Simulation summary

| Compound | Space group | Case | Functional | Remark | Result | measured |
|---|---|---|---|---|---|---|
| Ag4Fe2InAlO8 | C2/m | - | r²SCAN | - | computed band-gap energy 1.1 eV | - |
| tetragonal MnFe3Te4 | #111 | - | PBEsol | - | total magnetic moment per atom 0.0 μ_B/atom | - |
| triclinic NiCu7Zn4 | #2 | Vac_Zn⁰ center (site 2 of 2), 24-atom cell, from the pure elements | PET-OMat-S (machine-learned potential) | - | ΔEf 1.2 eV | - |
| Heusler Co2FeGe | Fm-3m | - | PBE | - | formation enthalpy -0.2 eV atom⁻¹ | formation enthalpy = -46 kJ/mol, or -0.12 eV per atom (at 298 K, by direct synthesis calorimetry) |
| monoclinic BaBi2B4O10 | #14 | H_i center, in the growth that favours it most | r2SCAN with HSE06 band edges | - | defect formation energy at the valence band maximum (q = +1) -1.35 eV; defect formation energy at the valence band maximum (q = 0) 2.41 eV; defect formation energy at the valence band maximum (q = -1) 4.88 eV | - |
| orthorhombic Pd2Au3In | #70 | - | r²SCAN | - | average interband ε₂ between 800 and 2500 nm 17 | - |
| Na2TcI8 | C2/m | - | HSE06 | - | computed band-gap energy 1.6 eV | - |
| tetragonal RaCuSF | #129 | - | r²SCAN | - | hole effective mass in the ab plane 0.88 m_e | - |
| Cu2SiSe2S | Cmc21 | - | r2SCAN + SOC | The undoped crystal's own electrons and holes change the coefficient by 10 μV/K or more up to 10¹⁸ per cm³ at 900 K, and the second set's often at heavier doping and lower temperature too. Those values hang on the gap, and on giving electrons and holes the same relaxation time. r2SCAN usually makes a gap too narrow. HSE06 gives these bands a gap of 1.87 eV | intrinsic thermopower at 600 K -290 μV K⁻¹; intrinsic thermopower at 900 K -163 μV K⁻¹ | - |
| hexagonal Lu6FeSb2(11-20) | #189 | Lu termination above 2 Lu | r²SCAN | - | E_vac − EF 3.1 eV | - |
| tetragonal LiUO2(PO4)·4H2O | #85 | - | r2SCAN+rVV10 | - | formation enthalpy -1.9 eV atom⁻¹ | - |
| Sc2InN3 | Cmcm | (001) surface, 6.8 Å film | PET-OMAD-S+D3(BJ) (machine-learned potential) | - | surface energy per unit area 1.7 J m⁻² | - |
| trigonal BaZrWO6 | #163 | conduction electrons | HSE06 + SOC | - | thermopower at 900 K for a doping level of 1e+18 cm⁻³ -817 μV K⁻¹; thermopower at 900 K for a doping level of 1e+19 cm⁻³ -619 μV K⁻¹; thermopower at 900 K for a doping level of 1e+20 cm⁻³ -420 μV K⁻¹; thermopower at 900 K for a doping level of 1e+21 cm⁻³ -222 μV K⁻¹ | - |
| tetragonal IrCuO4 | #109 | - | rev-vdW-DF2 | - | computed band-gap energy 0.0 eV | - |
| a-Be0.8Al0.2O1.1/4H-SiC gate stack | - | - | r²SCAN | a learned potential made the glass | dielectric film density 2.464 g cm⁻³; gate dielectric optical permittivity ε_opt 2.612 | - |
| monoclinic RhPd2Pt6 | #12 | - | r²SCAN | - | magnitude of the Rh spin magnetic moment with spin-orbit coupling 1.07 Bohr magnetons; magnitude of the Pd spin magnetic moment with spin-orbit coupling 0.32 Bohr magnetons; magnitude of the Pt spin magnetic moment with spin-orbit coupling 0.26 Bohr magnetons; total spin magnetic moment with spin-orbit coupling 3.19 μB per formula unit | - |
| TlSH | Cmcm | - | HSE06 | - | computed band-gap energy 1.4 eV | - |
| orthorhombic ZnSiN2 | Pna21 | Zn vacancy | HSE06 | further charges may be stable | zero-phonon energy for electron capture at a centre of charge -1 3.26 eV; reorganisation energy λ for electron capture by a centre of charge -1 0.81 eV; mean phonon energy of the q → q − 1 electron-capture transition with q = -1 83 meV; Huang–Rhys factor (lower bound) for electron capture in the -1 charge state 9.7; classical electron capture barrier ΔEb (initial charge -1) 1.85 eV; PL band maximum ħω_max for radiative capture of a CBM electron in charge state -1 2.45 eV | - |
| rutile SnO2 | #136 | Mg interstitial migration, 2+ charge state | r²SCAN | - | [0 0 1] migration barrier 0.32 eV; upper bound for the barrier height of long-range 3-D migration 2.38 eV | - |
| amorphous Co42Fe39B10P9 (at.%) | - | - | r²SCAN | a learned potential made the glass | harmonic heat capacity at 500 K 0.473 J g⁻¹ K⁻¹; harmonic heat capacity at 600 K 0.480 J g⁻¹ K⁻¹ | - |
| orthorhombic GaAlPSb | #26 | - | r²SCAN | - | G_VRH 41.03 GPa; modulus of elasticity (Hill average) 102.5 GPa; Poisson's ratio νH in the Hill approximation 0.249; empirically predicted hardness HV 6.196 GPa; longitudinal wave speed cL in a polycrystal 5.391 km/s | - |
| ReCl3 | R-3m | - | r2SCAN+rVV10 | - | average Bader volume of Re 13.3 Å3; average Bader volume of Cl 27.5 Å3 | - |
| diamond(111) contacted by LaPd5 | - | - | r²SCAN | - | energy per unit interface area 3.33 J m⁻² | - |
| monoclinic Mn5O8 | #12 | - | HSE06 | - | computed min. direct gap 2.31 eV | - |